{"compound": "K2LiNbO4", "space_group": "P21/c, no. 14", "method": "DFT (r2SCAN)", "number of electrons in occupied 3p states per K atom": 6.0, "band center ε_3p − E_VBM of occupied K states [eV]": -11.53, "number of electrons in occupied 4d states per Nb atom": 2.8, "band center ε_4d − E_VBM of occupied Nb states [eV]": -2.23, "number of electrons in occupied 2p states per O atom": 5.0, "band center ε_2p − E_VBM of occupied O states [eV]": -1.07}
{"compound": "HgCd2Se3", "space_group": "Cc, no. 9", "method": "HSE06+SOC", "Seebeck coefficient S of the undoped material at 600 K [μV K⁻¹]": -526, "Seebeck coefficient S of the undoped material at 900 K [μV K⁻¹]": -344}
{"compound": "C15H17N3O2S", "space_group": "P-1", "method": "r2SCAN+rVV10", "average partial charge on carbon by Bader partitioning [e]": 0.12, "average partial charge on hydrogen by Bader partitioning [e]": 0.10, "average partial charge on oxygen by Bader partitioning [e]": -0.51, "average partial charge on nitrogen by Bader partitioning [e]": -0.78, "average partial charge on sulfur by Bader partitioning [e]": -0.06}
{"compound": "anti-K2NiF4-type Ca4Sb2O", "system": "O_i", "method": "r2SCAN+rVV10 with HSE06 band edges", "remark": "further charges may be stable", "(0/2−) transition level above the valence band [eV]": 0.80, "(0/2−) transition level below the conduction band [eV]": 0.74}
{"compound": "Nb2O5-SiO2-TiO2 glass (molar ratio 40.8:49.3:9.9)", "method": "r2SCAN+rVV10", "remark": "a learned potential made the glass", "κ_min (Cahill-Pohl, 300 K) [W m⁻¹ K⁻¹]": 0.83, "glass-limit thermal conductivity from Cahill's formula for T ≫ Θ_D [W m⁻¹ K⁻¹]": 0.90, "v_L [km s⁻¹]": 4.55, "shear wave speed [km s⁻¹]": 2.68}
{"compound": "SrNi2As2O8", "space_group": "R-3", "method": "SOGGA", "maximum local spin moment [μ_B]": 1.557}
{"compound": "Ta2O5-doped HfO2 glass (9.9 mol% Ta2O5)", "method": "r2SCAN with HSE06's shift", "remark": "a learned potential made the glass", "calculated optical band gap (Tauc) [eV]": 5.009, "index of refraction at 633 nm": 2.105}
{"compound": "BaNiC2", "space_group": "Amm2, no. 38", "method": "r2SCAN+SOC", "remark": "The undoped crystal's own electrons and holes change the coefficient by 10 μV/K or more up to 10¹⁸ per cm³ at 300 K, up to 10²⁰ at 600 K and up to 10²⁰ at 900 K, and the second set's often at heavier doping and lower temperature too. Those values, of which some even have their sign reversed, hang on the gap, and on giving electrons and holes the same relaxation time. r2SCAN usually makes a gap too narrow. HSE06 gives these bands a gap of 0.77 eV", "electrical conductivity per relaxation time σ/τ of the undoped material at 300 K [×10¹⁸ per Ω m s]": 0.0045, "electrical conductivity per relaxation time σ/τ of the undoped material at 600 K [×10¹⁸ per Ω m s]": 0.39, "electrical conductivity per relaxation time σ/τ of the undoped material at 900 K [×10¹⁸ per Ω m s]": 2.2}
{"compound": "SnTiO3", "space_group": "P21/m, no. 11", "system": "ε_biax = +2.4% in the (010) plane", "method": "DSH", "calculated band gap [eV]": 3.88, "experiment": "unstrained SnTiO3 (R-3): band gap 1.82 eV (powder, diffuse reflectance)"}
{"compound": "CrGaV2O8", "space_group": "C2/m", "method": "hybrid DFT (HSE06)", "average volume per atom [Å^3/atom]": 11.5}
{"compound": "BaSixGe1−xO3 (x = 0.625)", "space_group": "P212121, no. 19", "system": "configurationally random alloy", "method": "hybrid DFT (HSE06)", "calculated energy gap including spin-orbit interaction [eV]": 5.87, "calculated E_g (direct) [eV]": 6.04, "calculated band-gap bowing [eV]": 0.80}
{"compound": "Cd4Zn4S5Se3", "space_group": "R3m, no. 160", "method": "DFT (PBEsol)", "average volume per atom [Å^3/atom]": 23.1}
{"compound": "amorphous In40Sn34Si26 oxide", "method": "r2SCAN+rVV10", "remark": "a learned potential made the glass", "electronic dielectric constant": 3.73, "static dielectric constant ε_0": 11.9}
{"compound": "anti-CdI2-type Ti2O", "system": "-2% strain applied along the [1-100] axis", "method": "hybrid DFT (HSE06)", "lowest zone-center optical phonon frequency (negative if imaginary) [cm⁻¹]": 183.8}
{"compound": "Ba8Bi4O17", "space_group": "Cm, no. 8", "method": "r2SCAN shifted to the HSE06 gap", "calculated absorption threshold measured from the band-gap energy [eV]": 0.01, "optical absorption edge at 10 μm⁻¹ (direct transitions only) [eV]": 2.40, "linear absorption coefficient (direct transitions, 589 nm) [per μm]": 6.5, "ideal solar conversion efficiency of a 0.5 micron thick PV cell without phonon-assisted absorption [%]": 22.8}
{"compound": "CeSi", "space_group": "Pnma, no. 62", "method": "DFT (r2SCAN)", "PDOS(E_F) of cerium 5d orbitals per eV per atom of Ce": 0.91, "PDOS(E_F) of cerium 4f orbitals per eV per atom of Ce": 1.01, "PDOS(E_F) of silicon 3p orbitals per eV per atom of Si": 0.22}